Computed values

monoclinic AlNbO4 (space group C2/m) | r2SCAN, quasi-harmonic to first order, at constant pressure, with the electrons' part, if any | C$_P$ (r²SCAN, T = 300 K): 105.6 J/(mol K) [experiment: heat capacity 98.88 J/(mol K) (polycrystal, 273 K, DSC)]
tetragonal MgAl$_2$S$_4$ (magnesium aluminum sulfide) (space group I-4) | r2SCAN, quasi-harmonic to first order, at constant pressure, with the electrons' part, if any | C$_P$ (r²SCAN, T = 300 K): 148.4 J/(mol K)
orthorhombic Y$_3$CuTe$_5$ (yttrium copper telluride) (space group Cmcm) | r2SCAN, quasi-harmonic to first order, at constant pressure, with the electrons' part, if any | C$_P$ (r²SCAN, T = 300 K): 221.4 J/(mol K)
cubic Ba$_2$NiReO$_6$ (barium nickel rhenium oxide) (space group Fm-3m) | r2SCAN, quasi-harmonic to first order, at constant pressure, with the electrons' part, if any | C$_P$ (r²SCAN, T = 300 K): 217 J/(mol K)
rhombohedral ordered Hf$_{0.5}$Ti$_{0.5}$N (space group R-3m) | r2SCAN+rVV10, quasi-harmonic to first order, at constant pressure, with the electrons' part, if any | C$_P$ (r²SCAN, T = 300 K): 39.4 J/(mol K)
cubic K$_2$LaSb$_3$O$_{10}$ (space group P23) | r2SCAN, quasi-harmonic to first order, at constant pressure, with the electrons' part, if any | C$_P$ (r²SCAN, T = 300 K): 310 J/(mol K)
TiVN (space group P4/nmm) | r2SCAN, quasi-harmonic to first order, at constant pressure, with the electrons' part, if any | C$_P$ (r²SCAN, T = 300 K): 59.1 J/(mol K)
PaNiC2 (space group P4/nmm) | r2SCAN, quasi-harmonic to first order, at constant pressure, with the electrons' part, if any | C$_P$ (r²SCAN, T = 300 K): 80.4 J/(mol K)
TiO2-II (space group Pbcn) | r2SCAN, quasi-harmonic to first order, at constant pressure, with the electrons' part, if any | C$_P$ (r²SCAN, T = 300 K): 56.1 J/(mol K) [experiment: TiO2 (tetragonal): heat capacity 56.7 J/(mol K) (311 K)]
β-Ga$_2$O$_3$ | r2SCAN, quasi-harmonic to first order, at constant pressure, with the electrons' part, if any | C$_P$ (r²SCAN, T = 300 K): 92.0 J/(mol K) [experiment: heat capacity 91.8 J/(mol K) (298 K)]
trigonal MgMn$_2$As$_2$ (magnesium manganese arsenide) (space group P-3m1) | r2SCAN, quasi-harmonic to first order, at constant pressure, with the electrons' part, if any | C$_P$ (r²SCAN, T = 300 K): 120.5 J/(mol K)
β-Al$_2$TiO$_5$ (space group Cmcm) | r2SCAN, quasi-harmonic to first order, at constant pressure, with the electrons' part, if any | C$_P$ (r²SCAN, T = 300 K): 136.8 J/(mol K) [experiment: heat capacity 136.4 J/(mol K) (298 K)]